Experimental results

Q: What unit cell volume has been measured for SiH12N2O4F6 (C2/c, 100 atoms per cell, diffraction)?
A: 807.2 Å³, or 8.07 Å³ per atom.

Task: give the experimental result for Fe2W (MgZn2 type, P63/mmc, 12 atoms per cell, X-ray diffraction).
Answer: unit cell volume 150.3 Å³, or 12.53 Å³ per atom

Q: What unit cell volume has been measured for Na3NbO4 (C2/m, Z = 8, 20 K, diffraction)?
A: 778.2 Å³, or 12.16 Å³ per atom.

Q: What unit cell volume has been measured for MgVAgO4 (Pnma, 28 atoms per cell, single crystal, single-crystal X-ray diffraction)?
A: 339.4 Å³, or 12.12 Å³ per atom.

Q: What unit cell volume has been measured for Nd2P2AuO (C2/m, Z = 4, 293 K, diffraction)?
A: 471.5 Å³, or 19.65 Å³ per atom.

Q: What unit cell volume has been measured for YPO4 (zircon, I41/amd, Z = 4)?
A: 285 Å³, or 11.88 Å³ per atom.

Q: What unit cell volume has been measured for HfTl4S4 (P-1, 45 atoms per cell, 296 K, diffraction)?
A: 1181 Å³, or 26.25 Å³ per atom.

Q: What unit cell volume has been measured for AlH3O3 (P21/c, 56 atoms per cell, diffraction)?
A: 422.1 Å³, or 7.54 Å³ per atom.